DFT results

r2SCAN run on Cr2 O8 Rb1 Sc1 (#12) finished: constant-volume heat capacity at 50 K = 62 J/(mol K), constant-volume heat capacity at 100 K = 115 J/(mol K), constant-volume heat capacity at 200 K = 182 J/(mol K), constant-volume heat capacity at 298 K = 220 J/(mol K), constant-volume heat capacity at 600 K = 269 J/(mol K), constant-volume heat capacity at 1000 K = 287 J/(mol K)
r2SCAN run on Au1 Ba2 O4 Sc1 (#123) finished: constant-volume heat capacity at 50 K = 53.6 J/(mol K), constant-volume heat capacity at 100 K = 101.6 J/(mol K), constant-volume heat capacity at 200 K = 149.6 J/(mol K), constant-volume heat capacity at 298 K = 170.4 J/(mol K), constant-volume heat capacity at 600 K = 190.4 J/(mol K), constant-volume heat capacity at 1000 K = 196.0 J/(mol K)
r2SCAN run on O3 Si1 Sr1 (#221) finished: constant-volume heat capacity at 50 K = 6.0 J/(mol K), constant-volume heat capacity at 100 K = 27.0 J/(mol K), constant-volume heat capacity at 200 K = 67.5 J/(mol K), constant-volume heat capacity at 298 K = 90.0 J/(mol K), constant-volume heat capacity at 600 K = 114.0 J/(mol K), constant-volume heat capacity at 1000 K = 120.5 J/(mol K) [observed: O3 Si1 Sr1 (C2/c): heat capacity 88.3 J/(mol K) (296.39 K)]
r2SCAN run on Al1 N1 O1 Zn1 (#26) finished: constant-volume heat capacity at 50 K = 8.4 J/(mol K), constant-volume heat capacity at 100 K = 24.8 J/(mol K), constant-volume heat capacity at 200 K = 52.0 J/(mol K), constant-volume heat capacity at 298 K = 69.6 J/(mol K), constant-volume heat capacity at 600 K = 90.0 J/(mol K), constant-volume heat capacity at 1000 K = 96.0 J/(mol K)
r2SCAN run on Ge1 O5 Sr3 (#130) finished: constant-volume heat capacity at 50 K = 42.3 J/(mol K), constant-volume heat capacity at 100 K = 99.9 J/(mol K), constant-volume heat capacity at 200 K = 158.4 J/(mol K), constant-volume heat capacity at 298 K = 184.5 J/(mol K), constant-volume heat capacity at 600 K = 211.5 J/(mol K), constant-volume heat capacity at 1000 K = 219.6 J/(mol K)
r2SCAN+rVV10 run on H4 O4 P2 Sr1 (#15) finished: constant-volume heat capacity at 50 K = 30 J/(mol K), constant-volume heat capacity at 100 K = 75 J/(mol K), constant-volume heat capacity at 200 K = 118 J/(mol K), constant-volume heat capacity at 298 K = 145 J/(mol K), constant-volume heat capacity at 600 K = 202 J/(mol K), constant-volume heat capacity at 1000 K = 236 J/(mol K)
r2SCAN run on Rb2MgFeH6 (P-3m1) finished: constant-volume heat capacity at 50 K = 45 J/(mol K), constant-volume heat capacity at 100 K = 72 J/(mol K), constant-volume heat capacity at 200 K = 102 J/(mol K), constant-volume heat capacity at 298 K = 129 J/(mol K), constant-volume heat capacity at 600 K = 190 J/(mol K), constant-volume heat capacity at 1000 K = 222 J/(mol K)
r2SCAN run on Na2BaCuV2O8 (C2/c) finished: constant-volume heat capacity at 50 K = 56 J/(mol K), constant-volume heat capacity at 100 K = 137 J/(mol K), constant-volume heat capacity at 200 K = 227 J/(mol K), constant-volume heat capacity at 298 K = 270 J/(mol K), constant-volume heat capacity at 600 K = 322 J/(mol K), constant-volume heat capacity at 1000 K = 339 J/(mol K)
r2SCAN+rVV10 run on CH2N4 (#1) finished: constant-volume heat capacity at 50 K = 21.7 J/(mol K), constant-volume heat capacity at 100 K = 38.5 J/(mol K), constant-volume heat capacity at 200 K = 51.1 J/(mol K), constant-volume heat capacity at 298 K = 66.5 J/(mol K), constant-volume heat capacity at 600 K = 112.7 J/(mol K), constant-volume heat capacity at 1000 K = 141.4 J/(mol K) [observed: heat capacity 76.51 J/(mol K) (298.15 K, vacuum adiabatic calorimetry)]
r2SCAN run on Ca3 Ge3 O12 Sc2 (#230) finished: constant-volume heat capacity at 50 K = 36 J/(mol K), constant-volume heat capacity at 100 K = 138 J/(mol K), constant-volume heat capacity at 200 K = 292 J/(mol K), constant-volume heat capacity at 298 K = 372 J/(mol K), constant-volume heat capacity at 600 K = 458 J/(mol K), constant-volume heat capacity at 1000 K = 484 J/(mol K)
r2SCAN run on YCuSe2 (P3m1) finished: constant-volume heat capacity at 50 K = 36.8 J/(mol K), constant-volume heat capacity at 100 K = 72.0 J/(mol K), constant-volume heat capacity at 200 K = 91.2 J/(mol K), constant-volume heat capacity at 298 K = 95.6 J/(mol K), constant-volume heat capacity at 600 K = 98.8 J/(mol K), constant-volume heat capacity at 1000 K = 99.6 J/(mol K)
r2SCAN run on Mn2 S4 Ti1 (#8) finished: constant-volume heat capacity at 50 K = 36.4 J/(mol K), constant-volume heat capacity at 100 K = 93.8 J/(mol K), constant-volume heat capacity at 200 K = 144.9 J/(mol K), constant-volume heat capacity at 298 K = 159.6 J/(mol K), constant-volume heat capacity at 600 K = 170.8 J/(mol K), constant-volume heat capacity at 1000 K = 172.9 J/(mol K)
r2SCAN run on Ba1 Bi1 Cl1 O2 (#63) finished: constant-volume heat capacity at 50 K = 40.5 J/(mol K), constant-volume heat capacity at 100 K = 70.0 J/(mol K), constant-volume heat capacity at 200 K = 98.5 J/(mol K), constant-volume heat capacity at 298 K = 110.5 J/(mol K), constant-volume heat capacity at 600 K = 120.5 J/(mol K), constant-volume heat capacity at 1000 K = 123.0 J/(mol K)
r2SCAN run on Ba1 Ce1 N2 (#194) finished: constant-volume heat capacity at 50 K = 25.6 J/(mol K), constant-volume heat capacity at 100 K = 55.6 J/(mol K), constant-volume heat capacity at 200 K = 81.6 J/(mol K), constant-volume heat capacity at 298 K = 90.4 J/(mol K), constant-volume heat capacity at 600 K = 97.2 J/(mol K), constant-volume heat capacity at 1000 K = 98.8 J/(mol K)
r2SCAN run on Au2 Ba1 P4 (#70) finished: constant-volume heat capacity at 50 K = 65.1 J/(mol K), constant-volume heat capacity at 100 K = 100.1 J/(mol K), constant-volume heat capacity at 200 K = 140.0 J/(mol K), constant-volume heat capacity at 298 K = 156.1 J/(mol K), constant-volume heat capacity at 600 K = 169.4 J/(mol K), constant-volume heat capacity at 1000 K = 172.9 J/(mol K)
r2SCAN+U run on F6 Ni2 Pd1 (#136) finished: constant-volume heat capacity at 50 K = 31.5 J/(mol K), constant-volume heat capacity at 100 K = 89.1 J/(mol K), constant-volume heat capacity at 200 K = 161.1 J/(mol K), constant-volume heat capacity at 298 K = 190.8 J/(mol K), constant-volume heat capacity at 600 K = 215.1 J/(mol K), constant-volume heat capacity at 1000 K = 221.4 J/(mol K)